composition, source, unit cell volume [Å³]
"Nd3S4 (Th3P4 type, I-43d, 28 atoms per cell)", experimental, 623.1
"SiO2 (low cristobalite, P43212, 12 atoms per cell)", experimental, 171.2
"LiVSe2 (1T, P-3m1, 4 atoms per cell)", experimental, 70.59
"ThZn4 (I4/mmm, Z = 2, diffraction)", experimental, 188.7
"PuTe (NaCl type, Fm-3m, Z = 4, 298 K)", experimental, 235.7
"Sr2CrWO6 (I4/m, 20 atoms per cell, 10 K, neutron powder diffraction)", experimental, 238.6
"HgI2 (C13 type, P42/nmc, Z = 2)", experimental, 236.4
"C7H4S2 (Cc, 104 atoms per cell, 300 K, diffraction)", experimental, 1308
"HfAs2 (Pnma, Z = 4, powder X-ray diffraction)", experimental, 222
"LiCuP3O9 (P212121, Z = 4, diffraction)", experimental, 614.4
"Hf (hexagonal, P63/mmc, 2 atoms per cell, 293 K)", experimental, 44.39
"CdLa (CsCl type, Pm-3m, 2 atoms per cell, 298 K)", experimental, 59.5
"Re (hexagonal, P63/mmc, 2 atoms per cell, 298 K)", experimental, 29.45
"FeS (troilite, hexagonal 2C, P-62c, Z = 12)", experimental, 362.1
"MgSiN2 (Pna21, 16 atoms per cell, 293 K, powder XRD)", experimental, 170.1
"BaSi(AgS2)2 (I-42m, Z = 2, powder X-ray diffraction)", experimental, 364.4
"AgBF5 (P4/n, 14 atoms per cell, diffraction)", experimental, 180.1
"NaNO3 (calcite type, R-3c, hexagonal axes, 30 atoms per cell, 298 K)", experimental, 374.4
"MnSb (P63/mmc, Z = 2)", experimental, 85.38
"(NH4)2MnF6 (hexagonal, K2MnF6 type, P63mc, 34 atoms per cell, X-ray powder diffraction)", experimental, 288.9
"TiB2 (P6/mmm, 3 atoms per cell, diffraction)", experimental, 25.66
"U2N2Se (Ce2O2S type, P-3m1, Z = 1, neutron diffraction)", experimental, 88.75
"NbO (NaCl type with ordered vacancies, Pm-3m, 6 atoms per cell, at 1:1 composition, vacancies on both sublattices)", experimental, 74.09
"LuCo3 (PuNi3 type, R-3m, hexagonal axes, 36 atoms per cell, X-ray diffraction)", experimental, 512.5